Calculated properties

| Compound | Space group | Case | Functional | Remark | Result | expt. |
|---|---|---|---|---|---|---|
| alpha-ZnP2O6 | C2/c | - | r²SCAN+rVV10 | - | ΔEf -2.26 eV/atom | ZnP2O6 (phase not stated): formation enthalpy = -497.9 kcal/mol (single crystal, 298.15 K) |
| trigonal molybdenum sulfide selenide | #164 | 2D slab, 1 monolayer | PET-MAD-S 1.6+D3(BJ) (machine-learned potential) | - | energy of cleavage 0.43 J/m2 | - |
| face-centered cubic iridium | - | - | DFT-PBEsol | - | maximum phonon frequency at Γ (simulation cell) 192.2 cm⁻¹; νH 0.241; isotropic aggregate VP 5.600 km s⁻¹; transverse sound velocity vt of the polycrystalline aggregate 3.272 km s⁻¹; ΘD (elastic) 447.7 K | Poisson's ratio = 0.26 (fcc, 298 K, annealed), longitudinal speed of sound = 5285 m/s (polycrystal, 293 K), transverse speed of sound = 3.05 km/s (fcc), Debye temperature = 420 K (low-temperature value) |
| tetragonal titanium orthosilicate | #119 | +1.2% uniaxial deformation along [110] | DFT-PBEsol | - | strain-induced change in total energy 0.986 meV atom⁻¹; σ (uniaxial, tension positive) 2.767 GPa | - |
| SrRu2O6 | P-31m | - | DFT (r2SCAN) | - | elastic bulk modulus 104 GPa; rigidity modulus 43 GPa; elastic modulus (E) 113 GPa | - |
| LiTlSnO4 | Imma | - | hybrid DFT (HSE06) | - | calculated smallest direct gap 2.65 eV | - |
| D022 VPt3 | I4/mmm | - | DFT (r2SCAN) | doubtful | average volume per atom 14.7 Å3/atom | volume = 14.36 Å³/atom (diffraction) |
| tetragonal GaAgRuTi | #119 | - | PET-MAD-S 1.6 (machine-learned potential) | - | lowest zone-center optical phonon frequency (negative if imaginary) 131.3 cm⁻¹ | - |
| orthorhombic Ga13Sc5 | #65 | - | DFT (r2SCAN) | - | ρ_calc 6.09 g/cm3; decomposition energy ΔEd (compound minus competing phases) 13 meV atom⁻¹; cohesive energy 3.71 eV/atom; total DOS at the Fermi energy 0.34 per eV per atom | - |
| monoclinic MoWS4 | #8 | 2D slab, 1 monolayer | PBE+D3(BJ) | - | harmonic average of the effective mass of holes over crystal directions 0.498 m_e | - |
| NiAs-type PtSb | #194 | - | DFT (r2SCAN) | - | average DOS within approximately ±0.2 eV of the Fermi level 0.429 states/eV per atom; Fermi-surface average of vF 8.105 10⁵ m/s; modulus of rigidity (Hill average) 34.48 GPa; E_Hill 95.46 GPa; elastic constant C11 180.5 GPa; elastic constant C12 116.6 GPa | - |
| CaCu5 | P6/mmm | - | PBEsol with the coupling to phonons | - | electronic specific heat coefficient γ 6.60 mJ/(mol K²) | - |
| rhombohedral Al2ScYN4 | #166 | - | DFT-PBEsol | - | average volume per atom 10.5 Å3/atom | - |
| tetragonal HgCdS2 | #115 | - | DFT (LDA) | doubtful: the gap is so narrow that the bands may be crossed or inverted | calculated Eg 0.07 eV | - |
| L12 Rh3Hf | - | - | DFT-PBEsol | - | average DOS within approximately ±0.2 eV of the Fermi level 0.905 states/eV per atom; Fermi-surface average of vF 4.248 10⁵ m/s; modulus of rigidity (Hill average) 126.1 GPa; E_Hill 323.7 GPa; elastic constant C11 356.0 GPa; elastic constant C12 195.1 GPa | - |
| rhombohedral Bi2Se3 | R-3m | - | derived from perturbation theory for the dielectric response (r²SCAN) | - | maximum principal refractive index n_max 4.25; mean Born dynamical charge on Bi 5.16 e | - |